When Fe5Ir (No. 123) is calculated with r²SCAN with spin–orbit coupling, the net spin magnetization is 2.33 T.

When Ti2V11 (No. 166) is calculated with r²SCAN with spin–orbit coupling, the net spin magnetization is 0.11 T.

When CoNi6Zn (No. 123) is calculated with r²SCAN with spin–orbit coupling, the net spin magnetization is 0.77 T.

When Heusler Co2FeGa is calculated with r²SCAN with spin–orbit coupling, the net spin magnetization is 1.31 T. Experimentally, Co2FeGa (Fm-3m) has a saturation moment per atom of 1.292 μB.

We ran r²SCAN with spin–orbit coupling on CuCoMnSe3 (No. 11) and found that its net spin magnetization is 0.13 T.

We ran r²SCAN with spin–orbit coupling on TaFe2Ru (No. 216) and found that its net spin magnetization is 1.05 T.

We ran r²SCAN with spin–orbit coupling on Sc5HfCo6 (No. 65) and found that its net spin magnetization is 0.12 T.

When Cr3Ni12Zn (No. 123) is calculated with r²SCAN with spin–orbit coupling, the net spin magnetization is 0.33 T.

When VRh2Au2 (No. 139) is calculated with r²SCAN with spin–orbit coupling, the net spin magnetization is 0.13 T.

When Fe2Rh5ZnB2 (No. 127) is calculated with r²SCAN with spin–orbit coupling, the net spin magnetization is 0.84 T.

When Ni2Pt (No. 71) is calculated with r²SCAN with spin–orbit coupling, the net spin magnetization is 0.63 T.

When Ti2Fe3Si4 (No. 64) is calculated with r²SCAN with spin–orbit coupling, the net spin magnetization is 0.40 T.

We ran r²SCAN with spin–orbit coupling on V3Co7 (No. 12) and found that its net spin magnetization is 0.35 T.

When FeNiPt4 (No. 65) is calculated with r²SCAN with spin–orbit coupling, the net spin magnetization is 0.79 T.

We ran r²SCAN with spin–orbit coupling on V2Ni9As (No. 123) and found that its net spin magnetization is 0.16 T.

When Na2LiCrBr6 (No. 146) is calculated with r²SCAN with spin–orbit coupling, the net spin magnetization is 0.13 T.

When HfMnPd14 (P4/mmm) is calculated with r²SCAN with spin–orbit coupling, the net spin magnetization is 0.27 T.

We ran r²SCAN with spin–orbit coupling on MnFe14Si (Cmmm) and found that its net spin magnetization is 2.41 T.

We ran r²SCAN with spin–orbit coupling on Th2Zn17-type Y2Fe17 and found that its net spin magnetization is 1.92 T. Measurements on it find a saturation moment per atom of 1.768 μB (powder, 4.2 K, vibrating sample magnetometer).

When KNaVSe3 (No. 15) is calculated with r²SCAN with spin–orbit coupling, the net spin magnetization is 0.07 T.

When MnFe3Al4 (No. 123) is calculated with r²SCAN with spin–orbit coupling, the net spin magnetization is 0.06 T.

We ran r²SCAN with spin–orbit coupling on Ti7Ga2 (No. 164) and found that its net spin magnetization is 0.12 T.

We ran r²SCAN with spin–orbit coupling on HfMnCo2 (P4/mmm) and found that its net spin magnetization is 1.08 T.

We ran r²SCAN with spin–orbit coupling on Heusler Ni2MnSn (Fm-3m) and found that its net spin magnetization is 0.95 T. In experiments on Ni2MnSn (Fm-3m), the saturation magnetisation is 0.754 T (full Heusler, approximate value).